Calculated properties

Crystal & Symmetry & Case & Functional & Remark & Result & experimental value \\
\hline
AuAsCO & #11 & - & HSE06+D3(BJ) & - & lowest optical phonon at the zone centre (negative if imaginary) 39.38 cm⁻¹ & - \\
NbO$_{2}$F & #74 & - & r2SCAN meta-GGA & - & mean electron effective mass 0.74 m_e & - \\
ordered Sr$_{0.5}$Ca$_{0.5}$AgBi & #11 & start: HSE06 & G0W0@HSE06 with spin-orbit coupling & - & margin of the class by G0W0 0.47 eV; inversion energy by G0W0 (negative if inverted) -0.47 eV; lasting inversion energy by G0W0 -0.47 eV & - \\
copper cobalt gallium selenide (CuCo$_{4}$GaSe$_{8}$) & #216 & - & r2SCAN meta-GGA & - & field gradient Vzz (Cu) 0.00 ×10²¹ V/m²; field gradient Vzz (Co) -2.84 ×10²¹ V/m²; field gradient's asymmetry (Co) 0.00; quadrupole coupling size (Co) 28.8 MHz; highest NQR line (Co) 6.18 MHz; field gradient Vzz (Ga) 0.00 ×10²¹ V/m² & - \\
calcium palladium germanide (Ca$_{3}$Pd$_{3}$Ge) & #63 & - & r2SCAN meta-GGA & - & mean Bader charge (Ca) 1.36 e; mean Bader charge (Pd) -1.20 e; mean Bader charge (Ge) -0.48 e & - \\
calcium scandium sulfide (CaSc$_{2}$S$_{4}$) & #62 & Cl atom occupying a S lattice site (Cl$_\text{S}$), 4c site (0.47, 0.25, 0.28), most favorable growth conditions for this defect & r2SCAN with HSE06 band edges & - & formation energy with Fermi level at valence band top (charge +1) -1.42 eV; formation energy with Fermi level at valence band top (charge 0) 0.82 eV & - \\
BaCaMgF6 & P-31c & (10-11) surface, ending in F (out of BaF2) over Mg and F, from the bulk band edges & r2SCAN meta-GGA & - & surface electron affinity 1.4 eV & - \\
potassium gold phosphide (K$_{5}$AuP$_{2}$) & #166 & (11-20) slab, 13.9 Å thick layer & r2SCAN meta-GGA & - & surface ionization energy 2.3 eV & - \\
Ni(001)/Sn-ended CaSnO$_{3}$(010) (orthorhombic perovskite type) interface & - & - & r2SCAN+rVV10 & - & spacing 1.61 Å & - \\
sodium scandium sulfide (NaScS$_{2}$) & #166 & - & r2SCAN meta-GGA & - & bulk modulus 57 GPa & - \\
Sc(0001) contact to 1L BiOI & - & - & r2SCAN+rVV10 & - & unrelaxed work of separation 1.376 J/m²; spacing 2.451 Å; work function of the contact 3.665 eV; change of vacuum level on adding the sheet 0.422 eV & - \\
Ba-Cu compound Ba$_{4}$Cu & #221 & - & r2SCAN meta-GGA & - & density 3.665 g/cm³; mean distance to the nearest neighbour 3.532 Å; lattice constant a 6.524 Å; mean distance from the Cu site to its 6 nearest neighbours 3.262 Å & - \\
MgO(100) [Fm-3m]/BaCu$_{2}$Se$_{2}$(100) [Pnma] heterojunction & - & - & r2SCAN+rVV10 with HSE06 band edges & - & valence offset (film less substrate) -2.10 eV; conduction offset (film less substrate) 2.91 eV & - \\
lithium lanthanum cerium nitride (LiLaCe$_{2}$N$_{4}$) & #63 & - & r2SCAN meta-GGA & - & nearest neighbours (Li–N) 1.97 Å; nearest neighbours (Ce–N) 2.31 Å; nearest neighbours (La–N) 2.53 Å & - \\
BaSbO3 & R-3 & -2.25% biaxial strain in the (11-20) plane, other dimensions held & HSE06 hybrid DFT & - & theoretical band gap 1.7 eV & unstrained BaSbO3 (breathing-distorted cubic perovskite, Fm-3m): smallest direct gap = 2.54 eV (powder, 300 K, diffuse reflectance spectroscopy) \\
Ta-Nb-Pt compound Ta$_{3}$NbPt & #8 & - & DFT (PBEsol) & - & formation energy -0.3 eV/atom & - \\
lanthanum zinc platinum oxide (La$_{2}$ZnPtO$_{6}$) & #148 & - & r2SCAN shifted to the HSE06 gap & - & refractive index at 589 nm (across c) 2.41; refractive index at 589 nm (along c) 2.32 & - \\
rubidium potassium niobium oxide (Rb$_{2}$KNbO$_{4}$) & #121 & - & PBE0 & - & volume 24 Å³/atom & - \\
KUTaS₆ & P312 & - & r2SCAN+rVV10 & - & bulk modulus 25 GPa & - \\
LuV2Zn4 & I4/mmm & - & r2SCAN meta-GGA & - & volume 15 Å³/atom & - \\
beta-SrCN$_{2}$ & - & excess electron self-trapped as a small polaron & r2SCAN meta-GGA & no self-trapped carrier was found & trapping energy 0.00 eV & - \\
ordered SrAu$_{2}$Sn$_{1.5}$Ge$_{0.5}$ & #115 & - & r2SCAN meta-GGA & - & electrons per atom (filled shells, Au 5d) 9.7; band centre from the Fermi level (filled shells, Au 5d) -4.99 eV; electrons per atom (filled shells, Sn 5s) 1.6; band centre from the Fermi level (filled shells, Sn 5s) -7.47 eV; electrons per atom (filled shells, Sn 5p) 3.2; band centre from the Fermi level (filled shells, Sn 5p) -2.97 eV & - \\
iron cobalt indium carbide (FeCo$_{2}$InC) & #123 & - & r2SCAN meta-GGA & - & theoretical band gap 0.0 eV & - \\
ThN(110) [Fm-3m]/Zn$_{2}$SnO$_{4}$(100) [Imma] [spinel (110)] stack & - & - & r2SCAN+rVV10 & this method failed a lab check: work of separation & work of separation 4.15 J/m² & - \\